Calculated properties

[r2SCAN] Y₃Mg₃Pd₂Au in No. 189: K0 = 76 GPa
[r2SCAN] La8AsSe3S4 in R-3m: ωp = 3.3 eV, Fermi velocity vF (rms) = 0.50 ×10⁶ m/s, electron–phonon coupling-weighted log-average phonon energy ħω_log = 14 meV, Allen–Dynes root-mean-square phonon frequency ω2 = 16 meV, product λ⟨ω²⟩ of electron-phonon coupling strength and mean-square phonon energy = 85 meV², phonon energy at which the cumulative electron-phonon coupling λ(ω) reaches half its total = 12 meV
[PET-OMat-S (machine-learned potential)] NbZnCu4 in F-43m: K0 = 138 GPa
[r2SCAN with HSE06's shift] Si₀.₆₆Sr₀.₂₆B₀.₀₈O₀.₇₃N₀.₆₅ glass (remark: a learned potential made the glass): calculated Tauc-plot optical bandgap = 5.035 eV, n(633 nm) = 1.772
[HSE06] BaNi₂(PO₄)₂ in No. 148: largest absolute integrated magnetization in any Ni atomic sphere = 1.74 μB; vs lab value: ordered moment 2 μB (for Ni, 4.2 K, neutron diffraction)
[r2SCAN+U] Cs₃Mn₂Cl₂F₅ in No. 139: distance to the convex hull = 54 meV atom⁻¹, ρ_calc = 4.35 g/cm3
[r2SCAN] RaHfN₂ in No. 61: ΔEf = -1.42 eV per atom
[HSE06] ordered Ba₀.₅Sr₀.₅Si₂ in No. 62: calculated lowest direct bandgap = 1.38 eV, calculated Eg (with SOC) = 1.25 eV
[HSE06, as a correction to r2SCAN+rVV10] Bi₂OSe₂ (0001) in No. 166: surface ionization energy (HSE06) = 5.44 eV, surface hybrid-functional (HSE06) electron affinity at the most stable facet = 5.04 eV
[r2SCAN] LiB₁₃C₂ in No. 74: NN B–C separation = 1.41 angstrom, shortest B–B distance = 1.75 angstrom, NN Li–B separation = 2.45 angstrom
[r2SCAN] Cr₃AlB₄ in No. 47: average phonon wavenumber = 473 cm^-1, first-moment Debye temperature = 907 K, width of the widest forbidden frequency range between phonon bands = 60 cm^-1, zero-point energy (ZPE) = 87.9 meV atom⁻¹, specific heat at constant volume at 298 K = 0.583 J/g·K
[HSE12s] SiSn in P4122, +3.6% shear strain between [100] and [001]: calculated minimum direct band gap = 0.233 eV